Calculated properties

* InNbO2F2 (space group Pna21): HSE06 hybrid DFT ΔHf -2.5 eV/atom
* B2 PdCu (space group Pm-3m): PET-OMat-S (machine-learned potential) ΔHf -0.1 eV/atom [lab value: formation enthalpy -25.3 kJ/mol]
* YNiZn4 (space group R3m): LAK (remark: doubtful: it includes the strain energy of another functional's geometry) ΔHf -0.2 eV/atom
* Sr4Bi2O9 (space group P21/c): r2SCAN meta-GGA ΔHf -2.2 eV/atom
* HgIn2Te (space group R-3m): r2SCAN+rVV10 ΔHf -0.2 eV/atom
* ScAgZn2 (space group Fm-3m): WC ΔHf -0.3 eV/atom
* TiTa3V8 (space group P3m1): r2SCAN meta-GGA ΔHf -0.1 eV/atom
* Sm3Ga2Sn3 (space group Cmcm): r2SCAN meta-GGA ΔHf -0.8 eV/atom
* Re2Te3S (space group P-1): r2SCAN+rVV10 ΔHf -0.3 eV/atom
* GeBi2Se4 (space group R3m): DFT-LDA (remark: doubtful: it includes the strain energy of another functional's geometry) ΔHf -0.3 eV/atom
* LuAg3O6 (space group P3121): r2SCAN meta-GGA ΔHf -1.0 eV/atom
* LuNbO3 (space group Amm2): r2SCAN+rVV10 ΔHf -3.3 eV/atom
* ZrPtZn2 (space group Cmcm): r2SCAN meta-GGA ΔHf -0.6 eV/atom
* ordered ScTe0.5Se0.5 (space group R3m): DFT (PBEsol) ΔHf -1.5 eV/atom
* ScMg5 (space group Cmmm): r2SCAN meta-GGA ΔHf 0.0 eV/atom
* CoIF2 (space group C2/m): r2SCAN+U+rVV10 ΔHf -1.6 eV/atom